DFT results

Measurements on LuGa3 (Pm-3m) find an electron–phonon coupling constant of 0.55 (cubic AuCu3-type, single crystal, by McMillan's formula, specific heat with McMillan inversion) and a superconducting temperature of 2.3 K. DFT-r2SCAN predicts that LuGa$_3$ in Pm-3m has an electron-phonon coupling strength of 0.62, a share of the total EPC constant due to the three lowest-frequency phonon branches of 34 %, a T$_c$ of 2.5 K, an anisotropic T$_c$ of 2.7 K, a T$_c$^McMillan of 2.8 K and an Allen–Dynes T$_c$ of 2.8 K. DFT-r2SCAN predicts that RuRhInSn in Pmmm has a volume of 16.5 A^3/atom.